Simulation summary

Calculations on Ni2 S3 V1 (space group P21/m, No. 11) with r2SCAN+rVV10 yield an ωp of 1.89 eV, a √⟨v_F²⟩ of 2.17 ×10⁵ m/s, a ρ0 × λ of 33.3 ×10⁻¹⁶ Ω m², a smallest principal plasma frequency of 0.87 eV, a plasma frequency along the direction where it is highest of 2.82 eV and a best-axis ρλ of 16.5 ×10⁻¹⁶ Ω m².
Calculations on Pd3 Zr1(100) surface (space group I4/mmm, No. 139) (d_slab = 4.0 Å) with r2SCAN+rVV10 yield a D(E) averaged from about 0.2 eV below to about 0.2 eV above EF of 0.726 states/eV per atom.
With OFR2, we obtain for ordered AuAlSe1.5Te0.5 (space group C2, No. 5) (remark: doubtful) a directional harmonic mean hole mass ⟨1/mh*⟩⁻¹ of 0.648 m₀.
With r2SCAN+rVV10, we obtain for Fr2KGaCl6 (space group Fm-3m) an E_hull of 10 meV atom⁻¹, a crystallographic density Dx of 4.21 g/cm³ and a SOC-corrected formation energy of -1.996 eV/atom.
Calculations on p-type carriers in caesium lithium sulphate (space group Pnma, No. 62) with HSE06 with spin–orbit coupling yield a S (600 K, doping 1e+18 cm⁻³) of 796 μV/K, a S (600 K, doping 1e+19 cm⁻³) of 598 μV/K, a S (600 K, doping 1e+20 cm⁻³) of 400 μV/K and a S (600 K, doping 1e+21 cm⁻³) of 206 μV/K.
With r2SCAN with HSE06 band edges, we obtain for antisite In on the Bi sublattice (InBi) in Ag1 Bi2 In1 S5 (space group Cmc21, No. 36) (Wyck. 4a, frac. coords. 0 0.35 0.28) (remark: further charges may be stable) a photoluminescence linewidth at 300 K for recombination of a valence-band hole with the defect in charge state -1 of 0.38 eV.
With r2SCAN, we obtain for X2-Lu2SiO5 (space group C2/c) (at 600 K) a frequency at 50% cumulative lattice thermal conductivity of 48 cm⁻¹ and a frequency at 90% cumulative lattice thermal conductivity of 195 cm⁻¹.
Calculations on calcia (space group Cmcm, No. 63) with HSE06 yield a calculated lowest direct bandgap of 4.91 eV and a calculated Eg^SOC of 4.91 eV. In experiments on CaO (Fm-3m), the band gap is 7.0 eV. In experiments on CaO (NaCl structure, Fm-3m), the smallest direct gap is 6.88 eV (2 K, at X).
Calculations on bixbyite Lu2O3(110) on top of tetragonal AlInP2(112) [zincblende (110)] with r2SCAN+rVV10 with HSE06 band edges yield a valence band offset Ev(Lu2O3) − Ev(AlInP2) of -1.82 eV and a conduction band offset Ec(Lu2O3) − Ec(AlInP2) of 1.71 eV.
Calculations on Au7 Ca2 Ga1 (space group P-4m2, No. 115) with r2SCAN yield an interband ε2 at 0.5 eV of 110, an interband ε2 at 0.75 eV of 66, an interband ε2 at 1 eV of 35, an interband ε2 at 1.25 eV of 23, an interband ε2 at 1.5 eV of 17 and an interband ε2 at 2 eV of 9.9.
With GFN1-xTB (tight binding), we obtain for ordered InP0.875As0.125 (space group F-43m, No. 216) a lowest ω_opt(Γ) (< 0 if imaginary) of 37.48 cm⁻¹.
Calculations on Ir1 Zn2 (space group Cmcm, No. 63) with r2SCAN yield a density of states at the Fermi energy of 0.20 per eV per atom.